DFT results

At the r²SCAN level, NiSbO2 (C2221) (spins ferromagnetic) shows a lattice constant a of 5.152 Å, a lattice constant b of 8.571 Å, a lattice constant c of 4.918 Å, a density of 6.497 g/cm³ and a mean distance to the nearest neighbour of 2.024 Å.
According to r²SCAN, TiRu₂Al (P4/mmm) has a lattice constant a of 3.035 Å, a lattice constant c of 6.024 Å, a density of 8.287 g/cm³, a mean distance to the nearest neighbour of 2.616 Å and a shortest distance between two atoms of 2.610 Å.
In the lab, MnSn2 (I4/mcm) shows a = 6.65, c = 5.43 Å (CuAl2 type (C16)). At the PBEsol level, manganese distannide (I4/mcm) shows a lattice constant a of 6.511 Å and a lattice constant c of 5.327 Å.
At the PBEsol level, BaMg2S3 (Immm) shows a lattice constant a of 4.039 Å, a lattice constant b of 5.164 Å, a lattice constant c of 12.95 Å, a density of 3.468 g/cm³ and a mean distance to the nearest neighbour of 2.605 Å.
According to PBEsol, Li₆AsSb (P6̄m2) has a lattice constant a of 4.497 Å and a lattice constant c of 8.003 Å.
According to r²SCAN, Zn at the Ti position in cubic Laves phase TiCo₂ (substituted fraction x = 1/8) has a lattice constant a of 6.566 Å, a mean distance from the doped site to its 16 nearest neighbours of 2.742 Å and a change in volume per atom of -0.573 %.
As measured, Cu3PS4 (Pmn21) has a = 7.289, b = 6.334, c = 6.083 Å (single crystal, 296 K, single-crystal XRD, on the paper's own axes). According to revTPSS, enargite-type copper(I) tetrathiophosphate has a lattice constant a of 7.209 Å, a lattice constant b of 6.292 Å and a lattice constant c of 6.045 Å.
At the r²SCAN level, Zn at the Cd position (site 4 of 5) in Cd₅HgSe₆ (Cm) (substituted fraction x = 1/15) shows a lattice constant a of 15.99 Å, a lattice constant b of 4.326 Å, a lattice constant c of 10.30 Å, a mean distance from the doped site to its 4 nearest neighbours of 2.485 Å and a change in volume per atom of -1.287 %.
As measured, WO3 (monoclinic, P21/c) has a = 7.297, b = 7.528, c = 7.68 Å (powder, P21/n setting, XRD Rietveld refinement, on the paper's own axes). As measured, unstrained WO3 (P21/c) has a density of 7.27 g/cm³ (X-ray density). According to r²SCAN, monoclinic tungstia (P2₁/c) (-2% [100] uniaxial strain) has a lattice constant a of 7.342 Å, a lattice constant b of 7.442 Å, a lattice constant c of 10.78 Å, a density of 7.273 g/cm³, a mean distance to the nearest neighbour of 1.790 Å and a shortest distance from W to its first shell of neighbours of 1.750 Å.
At the PBEsol level, vanadium at the Pt position in CuAu-I-type PtMn (substituted fraction x = 1/16) shows a lattice constant a of 2.721 Å, a lattice constant c of 3.716 Å, a mean distance from the doped site to its 12 nearest neighbours of 2.672 Å and a change in volume per atom of -1.094 %.
According to r²SCAN, Ag5Cu3 (P2/m) (+1.6% biaxial strain in the (001) plane) has a lattice constant a of 7.049 Å, a lattice constant b of 2.870 Å, a lattice constant c of 7.033 Å, a density of 9.905 g/cm³, a mean distance to the nearest neighbour of 2.612 Å and a shortest distance from Cu to its first shell of neighbours of 2.468 Å.
At the r²SCAN level, RbNa₂F₃ (Immm) shows a lattice constant a of 3.648 Å, a lattice constant b of 4.515 Å, a lattice constant c of 11.66 Å, a density of 3.259 g/cm³, a mean distance to the nearest neighbour of 2.333 Å and a mean distance from Na to its 5 nearest neighbours of 2.242 Å.
Experiment gives TlBr (Pm-3m) a = 3.97 Å (CsCl type, 298 K). At the HSE06 level, CsCl-type TlBr (Pm-3m) shows a lattice constant a of 4.034 Å.
At the r²SCAN level, TaNiGe (P6̄2m) shows a lattice constant a of 6.261 Å, a lattice constant c of 3.727 Å, a density of 12.29 g/cm³ and a mean distance to the nearest neighbour of 2.475 Å.
According to HSE06, N at the O position (site 1 of 3) in B-divanadium pentoxide (doped with 3.33% nitrogen) has a lattice constant a of 11.85 Å, a lattice constant b of 4.664 Å, a lattice constant c of 5.382 Å, a mean distance from the doped site to its 2 nearest neighbours of 1.854 Å and a change in volume per atom of 0.984 %.
At the r²SCAN level, Cl substituting for C (site 3 of 8) in 24R-SiC (R3m) (3.12% Cl) shows a lattice constant a of 3.097 Å, a lattice constant c of 60.88 Å and a change in volume per atom of 1.994 %.
At the r²SCAN level, W₆Ni₇ (R3̄m) shows a lattice constant a of 4.724 Å, a lattice constant c of 25.68 Å, a density of 15.20 g/cm³, a mean distance to the nearest neighbour of 2.468 Å, a shortest distance from Ni to its first shell of neighbours of 2.349 Å and a longest distance from Ni to its first shell of neighbours of 2.860 Å.
According to r²SCAN, Zn at the B position in magnesium boronitride (P4/mmm) (substituted fraction x = 1/8) has a lattice constant a of 3.080 Å, a lattice constant c of 7.958 Å, a mean distance from the doped site to its 2 nearest neighbours of 1.773 Å and a change in volume per atom of 1.160 %.
According to r²SCAN, MgHfRh₄Zn₂ (P4/mmm) (67% unlike-species pairs, P4/mmm ordering) has a lattice constant a of 4.300 Å, a lattice constant c of 6.257 Å, a density of 10.70 g/cm³ and a mean distance to the nearest neighbour of 2.652 Å.
According to PBEsol, NdOs₂Al₂B (P4/mmm) has a lattice constant a of 4.187 Å, a density of 10.11 g/cm³ and a mean distance to the nearest neighbour of 2.356 Å.
According to r²SCAN, B4P2AsSb (Amm2) has a lattice constant a of 3.371 Å, a lattice constant b of 6.753 Å, a lattice constant c of 9.604 Å, a density of 4.585 g/cm³, a mean distance to the nearest neighbour of 2.024 Å and a shortest distance from As to its first shell of neighbours of 2.076 Å.
According to r²SCAN, Au at the Mn position in manganese aluminum (Pm3̄m) (substituted fraction x = 1/16) has a lattice constant a of 3.041 Å, a mean distance from the doped site to its 8 nearest neighbours of 2.672 Å and a change in volume per atom of 0.961 %.
According to HSE06, Sc at the Ba position in tetragonal barium dioxide (doped with 5% scandium) has a lattice constant a of 3.807 Å, a lattice constant c of 6.831 Å, a mean distance from the doped site to its 10 nearest neighbours of 2.540 Å and a change in volume per atom of -0.305 %.
At the r²SCAN level, CrNiF₆ (R3̄) shows a lattice constant a of 4.900 Å, a lattice constant c of 13.16 Å, a density of 4.089 g/cm³ and a mean distance to the nearest neighbour of 1.851 Å.